Computed values

chalcopyrite InAgTe2 by PBEsol -> lowest q = 0 optical phonon frequency ν_opt (minus sign if imaginary) 30.58 1/cm, average lattice thermal conductivity at 300 K 2.938 W m-1 K-1, κ_lat ⊥ c at 300 K 2.897 W m-1 K-1, lattice contribution to the c-axis thermal conductivity at 300 K 3.021 W m-1 K-1, orientation-averaged phonon thermal conductivity at 300 K for isotopically pure material 2.951 W m-1 K-1 [experimental value: thermal conductivity = 0.015 W/(cm K) (chalcopyrite), thermal conductivity = 2.05 W/(m K) (polycrystal, 295 K, laser flash), thermal conductivity = 1.57 W/(m K) (polycrystal, 295 K, less the electrons' part, laser flash)]
P-3m1 MgCl2(0001) on R-3m NaInSe2(10-14) by r²SCAN+rVV10 with HSE06 band edges -> ΔE_v (film relative to the substrate) -3.52 eV, ΔE_c (film relative to the substrate) 1.70 eV
ZnCd4STe4 (R3m) by r2SCAN -> formation energy -0.6 eV/atom
antiperovskite InMn3N by r2SCAN -> reflectance (λ = 450 nm) 43 %, reflectance (λ = 550 nm) 42 %, reflectance (λ = 633 nm) 45 %, reflectance (λ = 650 nm) 46 %
TiZr2O6 (P4_2/mnm) by r2SCAN -> hull distance 66 meV per atom, atomisation energy per atom 7.22 eV/atom, D_calc 5.01 g/cm3
Ag4Br3Cl (Pmmn) by r²SCAN with spin–orbit coupling -> r2SCAN gap with SOC 1.56 eV
β-Sn (I41/amd), +1% uniaxial strain along [001], other dimensions held by SCAN -> theoretical energy gap 0.0 eV [experimental value: unstrained Sn (I41/amd): band gap = 0 eV (a metal, no gap)]
Zn5Ga4Al2 (C2/m) by r2SCAN -> width of the photon-energy range with hyperbolic dispersion 0.00 eV, average interband dielectric loss factor ε″ over the 800–2500 nm band 102
ZrPr3K3S8 (R-3m) by r²SCAN+rVV10 (remark: 4f levels left out) -> hull distance 30 meV per atom, D_calc 3.43 g/cm3
R-3m Sr2NI(0001) on P-31m CaSb2O6(10-11) by r²SCAN+rVV10 with HSE06 band edges -> ΔE_v (film relative to the substrate) 2.39 eV, ΔE_c (film relative to the substrate) 0.39 eV
UZr3N4 (P2/c) by r2SCAN -> electronic density of states at the Fermi level N(E_F) 0.51 per eV per atom
Hg2OsF8 (P-1) by r2SCAN -> Hg 5d PDOS per atom integrated over occupied states 9.9, Hg 5d-band center vs. VBM (occupied states) -5.83 eV, Os 5d PDOS per atom integrated over occupied states 5.3, Os 5d-band center vs. VBM (occupied states) -3.89 eV, F 2p PDOS per atom integrated over occupied states 5.6, F 2p-band center vs. VBM (occupied states) -5.17 eV